{"formula": "HfTiFe3As2", "sg": "R3m", "xc": "DFT-PBEsol", "formation energy per atom [eV atom⁻¹]": -0.6}
{"formula": "Mg2Zn4Se5Te", "sg": "P3", "xc": "SOGGA", "remark": "doubtful: it includes the strain energy of another functional's geometry", "formation energy per atom [eV atom⁻¹]": -0.7}
{"formula": "FrAs4O6At", "sg": "P6/mmm", "xc": "r2SCAN+rVV10", "formation energy per atom [eV atom⁻¹]": -1.4}
{"formula": "AuLuSi", "sg": "P6_3/mmc", "xc": "WC", "formation energy per atom [eV atom⁻¹]": -0.8}
{"formula": "Mo3Ta3Si8", "sg": "Amm2", "xc": "DFT-r2SCAN", "formation energy per atom [eV atom⁻¹]": -0.4}
{"formula": "Co3LaP2", "sg": "Pmmn", "xc": "DFT-r2SCAN", "formation energy per atom [eV atom⁻¹]": -0.8}
{"formula": "Ga2In6Te6SeS", "sg": "P1", "xc": "DFT (LDA)", "remark": "doubtful: it includes the strain energy of another functional's geometry", "formation energy per atom [eV atom⁻¹]": -0.3}
{"formula": "NiPd3Sb8", "sg": "R-3", "xc": "DFT-HSE06", "remark": "doubtful: it includes the strain energy of another functional's geometry", "formation energy per atom [eV atom⁻¹]": -0.4}
{"formula": "Fe4MnV5", "sg": "P4/mmm", "xc": "SevenNet-l3i5 (machine-learned potential)", "formation energy per atom [eV atom⁻¹]": -0.2}
{"formula": "NbSiC2", "sg": "P3m1", "xc": "DFT-r2SCAN", "formation energy per atom [eV atom⁻¹]": 0.0}
{"formula": "B2 CoFe", "sg": "Pm-3m", "xc": "DFT-PBEsol", "formation energy per atom [eV atom⁻¹]": 0.0}
{"formula": "CaZn11Ga", "sg": "C2/m", "xc": "DFT-r2SCAN", "formation energy per atom [eV atom⁻¹]": -0.1}
{"formula": "Ti4W", "sg": "C2/m", "xc": "DFT-HSE06", "formation energy per atom [eV atom⁻¹]": 0.0}
{"formula": "Sc2MoN4", "sg": "P4/nmm", "xc": "DFT-r2SCAN", "formation energy per atom [eV atom⁻¹]": -1.2}
{"formula": "Ta3In2S6", "sg": "P-62m", "xc": "r2SCAN+rVV10", "formation energy per atom [eV atom⁻¹]": -1.0}
{"formula": "Na2RbSbO4", "sg": "I-42m", "xc": "DFT-r2SCAN", "formation energy per atom [eV atom⁻¹]": -1.7}
{"formula": "CoEr3Si3", "sg": "C2/m", "xc": "DFT-r2SCAN", "formation energy per atom [eV atom⁻¹]": -0.8}
{"formula": "CuAgGeSe3", "sg": "Cc", "case": "NSP calculation", "xc": "r2SCAN+rVV10", "formation energy per atom [eV atom⁻¹]": -0.2}
{"formula": "In2Ir2Sr", "sg": "P2_1/m", "xc": "DFT-r2SCAN", "formation energy per atom [eV atom⁻¹]": -0.4}
{"formula": "LaFe5Ga7", "sg": "Imm2", "xc": "DFT-r2SCAN", "formation energy per atom [eV atom⁻¹]": -0.2}
{"formula": "ScAuSn", "sg": "P63mc", "xc": "DFT-r2SCAN", "formation energy per atom [eV atom⁻¹]": -0.8}
{"formula": "MnCdRbCl5", "sg": "C2/c", "xc": "r2SCAN+U+rVV10", "formation energy per atom [eV atom⁻¹]": -1.7}
{"formula": "zinc-blende cadmium telluride", "sg": "F-43m", "experiment": "formation enthalpy = -99.6 kJ/mol (298 K)", "xc": "HSEsol", "formation energy per atom [eV atom⁻¹]": -0.5}
{"formula": "heidornite (Na2Ca3B5O18S2H2Cl)", "xc": "DFT-r2SCAN", "formation energy per atom [eV atom⁻¹]": -2.4}
{"formula": "RbCsC2N2", "sg": "Pm", "case": "superlattice with 1/1 periodicity", "xc": "WC", "formation energy per atom [eV atom⁻¹]": -0.2}
{"formula": "FeMg7O8", "sg": "P4/mmm", "xc": "DFT-r2SCAN", "formation energy per atom [eV atom⁻¹]": -2.8}
{"formula": "Ag5Cu3HP4O16", "sg": "C2/c", "xc": "r2SCAN+U", "formation energy per atom [eV atom⁻¹]": -1.5}
{"formula": "MoVZnO4", "sg": "C2/c", "xc": "r2SCAN+U", "formation energy per atom [eV atom⁻¹]": -2.1}
{"formula": "MoNbZrS5", "sg": "Cm", "xc": "r2SCAN+rVV10", "formation energy per atom [eV atom⁻¹]": -1.4}
{"formula": "Pt2Al3", "sg": "P-3m1", "experiment": "formation enthalpy = -0.9846 eV/atom (quoted from the de Boer and Pretorius compilations)", "xc": "DFT-HSE06", "formation energy per atom [eV atom⁻¹]": -1.2}
{"formula": "CsCl-type IrLu", "experiment": "formation enthalpy = -171 kJ/mol (298 K, high temperature calorimetry)", "xc": "OFR2", "formation energy per atom [eV atom⁻¹]": -1.0}
{"formula": "GaBa2AsO", "sg": "P2_1/m", "xc": "r2SCAN+rVV10", "formation energy per atom [eV atom⁻¹]": -1.7}